{"compound": "orthorhombic Sc3FeB7", "space_group": "Cmcm, #63", "method": "DFT (r2SCAN)", "elastic constant (C44) [GPa]": 212, "elastic constant (C55) [GPa]": 204, "elastic constant (C66) [GPa]": 197}
{"compound": "monoclinic Rb2NaMnO4", "space_group": "P21/m, #11", "method": "r2SCAN+U", "highest phonon frequency [cm-1]": 858, "highest longitudinal phonon frequency at gamma [cm-1]": 855, "mean phonon frequency [cm-1]": 283, "Debye temperature of the mean phonon frequency [K]": 544, "widest phonon gap [cm-1]": 375, "zero point energy [meV/atom]": 52.7}
{"compound": "monoclinic ZrTiS4", "space_group": "C2/m, #12", "method": "r2SCAN+rVV10", "rms displacement along one axis at 298 K (Zr) [Å]": 0.105, "rms displacement along one axis at 298 K (Ti) [Å]": 0.130, "rms displacement along one axis at 298 K (S) [Å]": 0.090}
{"compound": "tetragonal Ni9SnGe2", "space_group": "P4/mmm, #123", "method": "DFT (r2SCAN)", "absorption of a small sphere in water (400 to 700 nm) [μm²/μm³]": 19, "absorption of a small sphere in water (700 to 1350 nm) [μm²/μm³]": 2.4}
{"compound": "monoclinic Y2CoPtO6", "space_group": "P21/c, #14", "method": "r2SCAN+U", "magnetic moment [μB/atom]": 0.30}
{"compound": "rhombohedral Zr4SnS8", "space_group": "R-3m, #166", "system": "bismuth at the zirconium position (Bi_Zr) (site 1 of 2), substitution level 1/8", "method": "DFT (PBEsol)", "substitution energy [eV]": 3.89}
{"compound": "trigonal HfNbN2", "space_group": "P-3m1, #164", "system": "at the lattice parameters of HfZrN2", "method": "DFT (r2SCAN)", "mean distance to the nearest neighbour [Å]": 2.265, "mean distance from the Nb site to its 6 nearest neighbours [Å]": 2.276}
{"compound": "triclinic CsOsHCl6", "space_group": "P-1, #2", "method": "r2SCAN+rVV10 shifted to the HSE06 gap", "theoretical onset above band gap [eV]": 0.08, "onset of direct absorption at 10 per μm [eV]": 2.42, "direct absorption at 589 nm [per μm]": 0.0055, "efficiency of an ideal solar cell 0.5 μm thick by direct absorption [%]": 18.8}
{"compound": "C40 tantalum disilicide", "space_group": "P6422, #181", "method": "optB88-vdW", "formation energy [eV/atom]": -0.32, "experiment": "formation enthalpy -0.4118 eV/atom (hexagonal)"}
{"compound": "tetragonal La2Pt4AgGa3", "space_group": "P-4m2, #115", "method": "DFT (r2SCAN)", "formation energy [eV/atom]": -0.95}
{"compound": "monoclinic ZnMoO4 (zinc molybdenum oxide)", "space_group": "P2/c, #13", "method": "hybrid DFT (HSE06)", "theoretical band gap [eV]": 3.75, "experiment": "optical gap 3.17 eV (at an unstated temperature, by optical absorption, on a powder of microcrystals)"}
{"compound": "Na4(AsO4)(OH)", "space_group": "Pnma", "method": "DFT (r2SCAN)", "highest phonon frequency [cm-1]": 3775, "mean phonon frequency [cm-1]": 429, "Debye temperature of the mean phonon frequency [K]": 823, "widest phonon gap [cm-1]": 2884, "zero point energy [meV/atom]": 79.8, "isochoric specific heat at 298 K [J/(g K)]": 0.854}
{"compound": "tetragonal NaZnP", "space_group": "P4/nmm, #129", "system": "sodium vacancy (V_Na)", "method": "r2SCAN with HSE06 band edges", "transition level above valence band (0/-1) [eV]": 0.04, "transition level below conduction band (0/-1) [eV]": 1.73}
{"compound": "orthorhombic FrMgFeF6", "space_group": "Imma, #74", "method": "r2SCAN+U", "nearest neighbours (Fe–F) [Å]": 1.92, "nearest neighbours (Mg–F) [Å]": 1.94, "nearest neighbours (Fr–F) [Å]": 3.12}
{"compound": "Pb on N-terminated diamond(111)", "method": "DFT (r2SCAN)", "interface energy [J/m²]": 3.20}
{"compound": "tetragonal GdCuAs2", "space_group": "P4/nmm, #129", "method": "DFT (r2SCAN)", "mean Bader charge (Gd) [e]": 1.63, "mean Bader charge (Cu) [e]": 0.12, "mean Bader charge (As) [e]": -0.87}
{"compound": "Al(111)/CaWO4(101) interface", "method": "r2SCAN+rVV10 with HSE06 band edges", "remark": "this method failed a lab check: a barrier's change between two metals on one substrate", "electron barrier [eV]": 0.978, "hole barrier [eV]": 4.60}
{"compound": "orthorhombic BaMnF4 (barium manganese tetrafluoride)", "space_group": "Cmc21, #36", "method": "optB86b-vdW", "bulk modulus [GPa]": 55}
{"compound": "tetragonal Er2Cu2In", "space_group": "P4/mbm, #127", "method": "DFT (r2SCAN)", "volume [Å³/atom]": 20.3}
{"compound": "rhombohedral InGa2AlO6(11-20) slab", "space_group": "R-3, #148", "system": "d_slab = 10.3 Å", "method": "HSE03", "remark": "doubtful: it includes the strain energy of another functional's geometry", "surface energy [J/m2]": 1.24}
{"compound": "hexagonal Sr2Cu2SbAs", "space_group": "P-6m2, #187", "method": "hybrid DFT (HSE06)", "theoretical band gap [eV]": 0.35}
{"compound": "tetragonal Sc2Ni6C", "space_group": "P4/mmm, #123", "method": "DFT (r2SCAN)", "mean Bader basin volume (Sc) [Å³]": 9.7, "mean Bader basin volume (Ni) [Å³]": 13.1, "mean Bader basin volume (C) [Å³]": 8.3}
{"compound": "monoclinic Ba2AgAuO4", "space_group": "C2/m, #12", "method": "rev-vdW-DF2", "lowest optical phonon at the zone centre (negative if imaginary) [cm⁻¹]": 38.94}
{"compound": "Cu2MnSiTe4", "space_group": "I-42m", "method": "r2SCAN+rVV10 and PBEsol+U", "static dielectric constant": 13.0}
{"compound": "hexagonal close-packed aluminium", "method": "DFT (r2SCAN)", "plasma frequency [eV]": 12.71, "rms Fermi velocity [×10⁵ m/s]": 16.1, "resistivity times mean free path [×10⁻¹⁶ Ω m²]": 5.01, "lowest plasma frequency [eV]": 12.29, "highest plasma frequency [eV]": 13.53, "resistivity times mean free path along best axis [×10⁻¹⁶ Ω m²]": 4.45, "experiment": "Al (Fm-3m): plasma energy 12.5 eV (298 K, intraband Drude strength, optical), product of resistivity and mean free path 7.6 10⁻¹⁶ Ω m² (single crystal, by Fuchs' model, residual resistivity against thickness)"}
{"compound": "orthorhombic Ho(SO4)F", "space_group": "Pnma, #62", "method": "r2SCAN shifted to the HSE06 gap", "remark": "4f levels left out", "onset of direct absorption at 1 per μm [eV]": 8.29, "theoretical onset above band gap [eV]": 0.06, "onset of direct absorption at 10 per μm [eV]": 8.68, "direct absorption at 589 nm [per μm]": 0.00, "efficiency of an ideal solar cell 0.5 μm thick by direct absorption [%]": 0.0}
{"compound": "liebenbergite (dinickel orthosilicate)", "system": "neutral nickel vacancy (V_Ni), Wyckoff position 4a at (0, 0, 0), Ni-rich limit", "method": "r2SCAN+U", "change of net moment [μB]": 4}
{"compound": "monoclinic Sb3AsTe6", "space_group": "P21/m, #11", "method": "HSE06 + spin-orbit coupling", "undoped conductivity over relaxation time (best conducting, 300 K) [×10¹⁸ per Ω m s]": 0.029, "undoped conductivity over relaxation time (best conducting, 600 K) [×10¹⁸ per Ω m s]": 1.0, "undoped conductivity over relaxation time (best conducting, 900 K) [×10¹⁸ per Ω m s]": 3.6, "undoped conductivity over relaxation time (second, 300 K) [×10¹⁸ per Ω m s]": 0.014, "undoped conductivity over relaxation time (second, 600 K) [×10¹⁸ per Ω m s]": 0.44, "undoped conductivity over relaxation time (second, 900 K) [×10¹⁸ per Ω m s]": 1.4}
{"compound": "rhombohedral yttrium oxide fluoride", "method": "GW (G₀W₀@r2SCAN)", "theoretical least direct gap [eV]": 7.62, "quasiparticle weight at valence top": 0.79, "quasiparticle weight at conduction bottom": 0.84, "theoretical band gap with spin-orbit coupling [eV]": 7.62, "theoretical least direct gap with spin-orbit coupling [eV]": 7.62, "experiment": "band gap 7.2 eV (powder)"}
{"compound": "amorphous Ga2Hf2O7 on GaN", "method": "r2SCAN with hybrid band edges", "remark": "a learned potential made the glass", "hole barrier [eV]": 0.883}
{"compound": "monoclinic Bi3CuO6", "space_group": "P2/m, #10", "method": "DFT (r2SCAN)", "energy above hull [meV/atom]": 56, "cohesive energy [eV/atom]": 3.87, "density [g/cm³]": 8.94, "formation energy with spin-orbit coupling [eV/atom]": -0.948}
{"compound": "La2GaN3", "space_group": "C2/c", "system": "La on Ga's site", "method": "r2SCAN with HSE06 band edges", "emission width at 300 K (electron capture at charge +1) [eV]": 0.42}